* BaCaAg4 in Pmmm, 1 + 1 superlattice: AM05 R(589 nm) 64.72 %, optical constant n at 589 nm 1.419, optical constant k at λ = 589 nm 3.200, optical constant n at 193 nm 0.983, optical constant k at λ = 193 nm 1.306
* SrO4 in C2/c, No. 15, +1.2% shear strain between [100] and [010]: r²SCAN R(589 nm) 87.64 %, optical constant n at 589 nm 0.041, optical constant k at λ = 589 nm 0.498, optical constant n at 193 nm 1.584, optical constant k at λ = 193 nm 0.277
* V4Mo3Ru in P4/mmm, No. 123: OFR2 R(589 nm) 62.40 %, optical constant n at 589 nm 3.810, optical constant k at λ = 589 nm 4.171, optical constant n at 193 nm 0.756, optical constant k at λ = 193 nm 2.841
* Ga6As3P2Sb in Cm, No. 8, +3% uniaxial strain along [001], other dimensions held: PBEsol R(589 nm) 44.33 %, optical constant n at 589 nm 4.323, optical constant k at λ = 589 nm 1.651, optical constant n at 193 nm 0.973, optical constant k at λ = 193 nm 2.446
* HfTaSi2C4 in P3m1: r2SCAN-L R(589 nm) 29.42 %, optical constant n at 589 nm 3.122, optical constant k at λ = 589 nm 0.839, optical constant n at 193 nm 2.470, optical constant k at λ = 193 nm 2.333
* VRu2Si in Fm-3m, No. 225: r²SCAN (remark: not the ground state) R(589 nm) 55.39 %, optical constant n at 589 nm 5.976, optical constant k at λ = 589 nm 2.218, optical constant n at 193 nm 1.217
* HfPd4Ga3 in R-3m: r²SCAN R(589 nm) 49.60 %, optical constant n at 589 nm 2.728, optical constant k at λ = 589 nm 2.784, optical constant n at 193 nm 1.893, optical constant k at λ = 193 nm 2.002
* ZrPt6Cu in P4/mmm, No. 123, at 16 GPa: r²SCAN R(589 nm) 56.88 %, optical constant n at 589 nm 4.331, optical constant k at λ = 589 nm 3.428, optical constant k at λ = 193 nm 1.970
* chalcopyrite CdSnAs2 in I-42d, No. 122, +1.5% biaxial strain in the (110) plane: PBEsol R(589 nm) 37.71 %, optical constant n at 589 nm 3.288, optical constant k at λ = 589 nm 1.651, optical constant n at 193 nm 1.007, optical constant k at λ = 193 nm 2.262 [lab value: unstrained CdSnAs2 (I-42d): refractive index 3.7 (experimental value quoted from a compilation)]
* ZnTa2O6 in P42/mnm, +1% biaxial strain in the (100) plane: HSE06+BSE R(589 nm) 16.92 %, optical constant n at 589 nm 2.398
* Sr2HfSbO6 in P2_1/c, No. 14: PBEsol R(589 nm) 12.46 %, optical constant n at 589 nm 2.091, optical constant k at λ = 589 nm 0.026, optical constant n at 193 nm 2.751, optical constant k at λ = 193 nm 1.270
* MnFe6Al5 in Cmmm, No. 65: r²SCAN (remark: doubtful) R(589 nm) 49.74 %, optical constant n at 589 nm 3.236, optical constant k at λ = 589 nm 2.795, optical constant n at 193 nm 2.063, optical constant k at λ = 193 nm 1.805